DFT results

Task: estimate the PBEsol result for GeO4W (#123).
Answer: V/N 9.6 Å3/atom

Task: estimate the r2SCAN result for Li2PbSSe3Si (#8).
Answer: Si–S nearest-neighbor distance 2.13 angstrom, Si–Se nearest-neighbor distance 2.27 angstrom, Li–S nearest-neighbor distance 2.46 angstrom and Pb–S nearest-neighbor distance 2.93 angstrom

Q: What does r2SCAN+U give for FeMgO12P4 (#15) (600 K)?
A: The frequency below which phonons contribute 90% of κ_L in 100 nm grains is 515 cm-1.

Q: What does r2SCAN+rVV10 give for FeRb3S3 (#14)?
A: The linear pressure coefficient of E_g is -3.9 meV/GPa, the computed band-gap deformation potential dE_g/d ln V is 0.08 eV, the computed logarithmic volume derivative of the minimum direct bandgap is 0.09 eV, the volume dependence of the magnetic moment, ∂ln m/∂ln V is 0.09 and the modulus of hydrostatic compression is 20.4 GPa.

Q: What does r2SCAN give for AgCl6LaLi2 (#146)?
A: The m_h (∥ ab) is 7.2 mₑ and the hole effective mass along c is 3.6 mₑ.

Q: What does MACE-MPA-0 (machine-learned potential) give for CdO4SnZn (#10) (remark: without LO-TO splitting)?
A: The highest Γ-point phonon frequency is 619 cm-1.

Task: estimate the r2SCAN result for FeV2W (#51).
Answer: CIE 1976 lightness 81, CIELAB a* 2, CIE b* 2 and CIELAB chroma 3

Task: estimate the r2SCAN result for PtCd2 (Cmcm) (on the lattice of PtAg2).
Answer: bulk resistivity at room temperature 4.9 micro-ohm cm

Task: estimate the r2SCAN+rVV10 with HSE06 band edges result for fcc Pb (111) deposited on rhombohedral KYS2 (0001), fit 2 (remark: this method failed a lab check: a barrier's change between two metals on one substrate).
Answer: n-SBH 2.88 eV and p-SBH 0.371 eV

Q: What does r2SCAN give for AlBaF7Zn (#15)?
A: The enthalpy of formation is -3.62 eV per atom.

Experiment gives LiAl (Fd-3m) a formation enthalpy of -48.6 kJ/mol (experimental value quoted from Barin's thermochemical tables).
Q: What does PET-OMat (a learned potential that was trained on PBE), at its own relaxed structure and not DFT's give for NaTl-type lithium aluminide?
A: The enthalpy of formation is -0.19 eV per atom.

Task: estimate the HSE06+SOC result for electrons in Al2GeO (I-42d).
Answer: thermopower S with 1e+18 carriers/cm³ at 900 K 10 μV K⁻¹, thermopower S with 1e+19 carriers/cm³ at 900 K 8 μV K⁻¹, thermopower S with 1e+20 carriers/cm³ at 900 K -20 μV K⁻¹ and thermopower S with 1e+21 carriers/cm³ at 900 K -47 μV K⁻¹

Q: What does r2SCAN+U give for EuF6W (#12)?
A: The computed E_g^SOC is 0.00 eV.

Task: estimate the r2SCAN with HSE06 band edges result for Ti on Sb's site in ScTiSbO6 (P-31c).
Answer: emission bandwidth at room temperature for electron capture by a center of charge 0 0.68 eV

Task: estimate the r2SCAN, from the optical spectrum result for NaAl4W3Re4O27 (P21) (wavelength: 633, thickness: 10).
Answer: intraband plasma energy ħω_p 3.48 eV

Task: estimate the PBEsol result for Cu9GeZn2 (#123).
Answer: V/N 11.9 Å3/atom

Task: estimate the r2SCAN+DMFT at 600 K with a fixed double counting result for Ru16Si7Ta3V5Zn (#119) (double counting: fixed, bands: r2scan, kelvin: 600).
Answer: magnetic-ion contribution to the states at the poorer edge of the DMFT gap (0 if there is no gap or a wide band sets it) 0.00 %

Q: What does HSE06 give for Ge_Ga at the NiAl(001)/GaAs(001) interface (incorporated dose: 1.56x10^14 at/cm2) (remark: an idealized interface; the same calculation in r2SCAN failed its lab check on Si and Ge)?
A: The barrier height for electrons (Φ_B,n) is 0.31 eV and the Φ_Bp is 1.04 eV.

Q: What does r2SCAN+rVV10 give for Mo2TeSe3 (P3m1) (at 300 K)?
A: The phononic part of the thermal conductivity for heat flow along the crystallographic a axis is 38 W/(m K), the LTC along the b-axis is 38 W/(m K) and the lattice thermal conductivity along the c axis is 1.8 W/(m K).

Task: estimate the HSE06 result for Os incorporated on the Si site in amorphous Si33.33O66.67 (site average) (remark: this method missed its lab check; a learned potential made the glass; HSE06 spreads holes too much in silica; often inside a band).
Answer: vertical defect level above E_v, charge state +1 to +2 -0.70 eV, vertical (Franck–Condon) +1 → +2 transition level below the CBM 8.19 eV, vertical defect level above E_v, charge state -1 to -2 8.52 eV and vertical (Franck–Condon) -1 → -2 transition level below the CBM -1.04 eV

Q: What does r2SCAN give for Li7MnN4 (#137)?
A: The occupation n_3d per Mn atom is 5.1, the manganese 3d band centre (filled states only, valence band top at zero) is -4.03 eV, the occupation n_2p per N atom is 4.6 and the nitrogen 2p band centre (filled states only, valence band top at zero) is -3.22 eV.

Q: What does HSE06 give for CuMnNNi2 (#123) (remark: not the ground state)?
A: The mean density of states in a window of roughly ±0.4 eV centred on E_F is 0.160 states/eV per atom, the near-E_F spin polarization is -31.65 % and the largest local spin magnetic moment μ_spin is 3.672 μB.

Task: estimate the r2SCAN result for scandium zirconate (#1).
Answer: largest ω_LO among the polar modes 760 cm-1

Task: estimate the r2SCAN result for Ge2InY2 (#127).
Answer: density of states at the Fermi energy 0.45 per eV per atom